First-principles data

C9H9Cl3 in P-1 was studied in r²SCAN+rVV10, where its ΔHf equals -0.2 eV atom⁻¹. CaLa2H8 in Immm was studied in DFT-r2SCAN, where its ΔHf equals -0.7 eV atom⁻¹. ZrSnO3 in P2_1/c was studied in DFT-r2SCAN, where its ΔHf equals -2.7 eV atom⁻¹. As measured, CuFeO2 (R-3m) has a formation enthalpy of -127.3 kcal/mol (single crystal, 298 K). Within r²SCANh, delafossite CuFeO2 in R-3m is found to have a ΔHf of -1.3 eV atom⁻¹. Within DFT-HSE06, Rh3Co2 in Cmmm (remark: doubtful) is found to have a ΔHf of -0.1 eV atom⁻¹. An atomically thin sheet of Ag2HfCl6 in P-31m (thickness 1 layer) was studied in rVV10, where its ΔHf equals -1.3 eV atom⁻¹. PN4H8Cl in Pbcn was studied in r²SCAN+rVV10, where its ΔHf equals -0.5 eV atom⁻¹. Within DFT (LDA), SnPtO4 in P2/m (remark: doubtful: it includes the strain energy of another functional's geometry) is found to have a ΔHf of -1.4 eV atom⁻¹. As measured, PbO2 (β, P42/mnm) has a formation enthalpy of -66.12 kcal/mol (298 K). Within SevenNet-l3i5 (machine-learned potential), pyrite-type PbO2 in Pa-3 is found to have a ΔHf of -0.8 eV atom⁻¹. In the lab, CoSn (P6/mmm) shows a formation enthalpy of -7 kcal/mol (298 K). Within DFT-r2SCAN, CoSn in P2_13 is found to have a ΔHf of 0.2 eV atom⁻¹. Within r²SCAN+rVV10, C14H20AuNS in P-1 is found to have a ΔHf of -0.1 eV atom⁻¹. Mg2Ag in Fd-3m was studied in DFT-r2SCAN, where its ΔHf equals -0.2 eV atom⁻¹. Zn2Ge2Sb3P in C2 was studied in DFT-PBEsol, where its ΔHf equals 0.0 eV atom⁻¹. Within r²SCAN+D3(BJ), C4H8N10S8 in P-1 is found to have a ΔHf of 0.2 eV atom⁻¹. Within PBEsol+D3, B7N3Sb2As2 in P1 (remark: doubtful: it includes the strain energy of another functional's geometry) is found to have a ΔHf of 0.2 eV atom⁻¹. Within r²SCAN+rVV10, C16H14N2O4S in P-1 is found to have a ΔHf of -0.2 eV atom⁻¹. BaAu2Ga in Pnma was studied in DFT-r2SCAN, where its ΔHf equals -0.6 eV atom⁻¹. ThHf2O6 in C2/m was studied in PBE0, where its ΔHf equals -3.7 eV atom⁻¹. Sc4GeN3 in P6_3/mmc was studied in PET-OMat-S (machine-learned potential), where its ΔHf equals -1.7 eV atom⁻¹. Sr3Ag4Al4 in I-43m was studied in DFT-r2SCAN, where its ΔHf equals -0.3 eV atom⁻¹. K2BiWO4(PO4) in Ibca was studied in DFT-r2SCAN, where its ΔHf equals -2.3 eV atom⁻¹. Within HSE06+D3, HoNiSb in F-43m is found to have a ΔHf of -1.2 eV atom⁻¹. GeNTe in C2/m was studied in r²SCAN+rVV10, where its ΔHf equals 0.0 eV atom⁻¹. Within DFT-r2SCAN, Co5Zn2AlB2 in P4/mbm is found to have a ΔHf of -0.1 eV atom⁻¹. K2Pb2AsP in R3m was studied in SevenNet-l3i5 (machine-learned potential), where its ΔHf equals -0.4 eV atom⁻¹. RbCN5O3 in P2_1/c was studied in DFT-r2SCAN, where its ΔHf equals -0.2 eV atom⁻¹. Within DFT-r2SCAN, Fe3NiS6 in R-3 (remark: doubtful: it includes the strain energy of another functional's geometry) is found to have a ΔHf of -0.3 eV atom⁻¹. zinc blende BeTe was studied in optB88-vdW, where its ΔHf equals -0.4 eV atom⁻¹. Within DFT-PBEsol, Cd6SeS5 in P-62m is found to have a ΔHf of -0.5 eV atom⁻¹. FePt2Ni in P4/mmm was studied in DFT-HSE06, where its ΔHf equals -0.5 eV atom⁻¹. ZrIrSi in Pnma was studied in DFT-r2SCAN, where its ΔHf equals -1.2 eV atom⁻¹. Measurements on CaMnO3 (Pnma) find a formation enthalpy of -1238 kJ/mol (powder). CaMnO3 in Pm-3m was studied in DFT-PBEsol (remark: not the ground state), where its ΔHf equals -2.3 eV atom⁻¹.